Within r2SCAN+U+rVV10, monoclinic potassium titanium chloride KTi2Cl6 [C2/m, monoclinic] is found to have a ⟨V_Bader⟩(K) of 21.6 Å3, a ⟨V_Bader⟩(Ti) of 10.4 Å3 and a ⟨V_Bader⟩(Cl) of 31.2 Å3.
triclinic La3CI6 [P-1, triclinic] was studied in DFT-r2SCAN, where its formation enthalpy equals -1.54 eV atom⁻¹.
Ac2TcO6 [P21/c] was studied in DFT-r2SCAN, where its avg. spin mag. moment per Tc (own + induced) equals 1 Bohr magnetons.
CrIrBe4 [F-43m] was studied in DFT-r2SCAN, where its average net Bader charge per Cr atom equals 0.76 e, its average net Bader charge per Ir atom equals -3.83 e and its average net Bader charge per Be atom equals 1.45 e.
FeSi-type RuSi was studied in PBE0, where its formation enthalpy equals -0.90 eV atom⁻¹. Experiment gives RuSi (phase not stated) a formation enthalpy of -84.5 kJ/mol (298 K).
Within DFT-r2SCAN, CoB [P-6m2] is found to have an atomic volume of 8.2 Å^3/atom. When CoB (Pnma) is measured, the volume is 7.86 Å³/atom (diffraction).
rhombohedral CaTi(SO4)3 [R3c, rhombohedral] was studied in DFT-r2SCAN, where its static dielectric constant κ equals 12.7.
monoclinic lanthanum manganese oxide La2MnO6 [C2/c, monoclinic] was studied in r2SCAN+U shifted to the HSE06 gap, where its theoretical onset–gap separation (E_onset − E_gap) equals 0.23 eV, its E_onset (direct absorption, α = 10/μm) equals 3.04 eV, its absorption coefficient at 589 nm from direct transitions equals 0.91 per μm and its limiting efficiency of a 0.5-micrometre-thick solar cell based on the direct absorption spectrum equals 15.2 %.
Within derived from the study of a defect (r2SCAN, against HSE06's band edges), and from the study of self-trapping (r2SCAN, with the carrier's self-interaction removed), orthorhombic barium thulium oxide BaTm2O4 [Cmcm, orthorhombic] is found to have an energy to replace an electron hole with H⁺ of -1.66 eV.
Within DFT-HSE06, HfInS [P4/nmm] is found to have an average DOS within approximately ±0.2 eV of the Fermi level of 0.282 states/eV per atom.
The N_{O} defect in aragonite CaCO3 [Pnma, orthorhombic] (site 8d at 0.09 0.03 0.82) was studied in DFT-HSE06 (remark: further charges may be stable), where its acceptor ionization energy (0/-1) equals 2.73 eV and its (0/-1) charge transition level below the CBM equals 3.49 eV.
The N_{O} defect in triclinic ordered Hf0.875Ti0.125O2 [P1, triclinic] (site 1a at 0.88 0.13 0.76) was studied in r2SCAN with HSE06 band edges (remark: further charges may be stable), where its ZPL (e⁻ capture at q = 0) equals 3.30 eV, its relaxation energy E_rel (electron capture, initial charge 0) equals 1.19 eV, its ⟨ħω⟩ (e⁻ capture, initial q = 0) equals 55 meV, its HR factor S, lower limit (e⁻ capture, charge state 0) equals 21.8 and its emission maximum assuming radiative electron capture by a center of charge 0 equals 2.11 eV.